When CsPb2IBr4 in I4/mcm is calculated with HSE06, the theoretical minimum vertical gap between the valence and conduction bands is 3.27 eV.
When gamma′-V2O5 is calculated with HSE06, the theoretical minimum vertical gap between the valence and conduction bands is 3.14 eV. In experiments on V2O5 (Pmmn), the smallest direct gap is 2.3 eV (powder, diffuse reflectance).
We ran HSE06 on CsNiF5 in Immm and found that its theoretical minimum vertical gap between the valence and conduction bands is 1.98 eV.
We ran HSE06 on La3MnAs3O in R3m and found that its theoretical minimum vertical gap between the valence and conduction bands is 0.82 eV.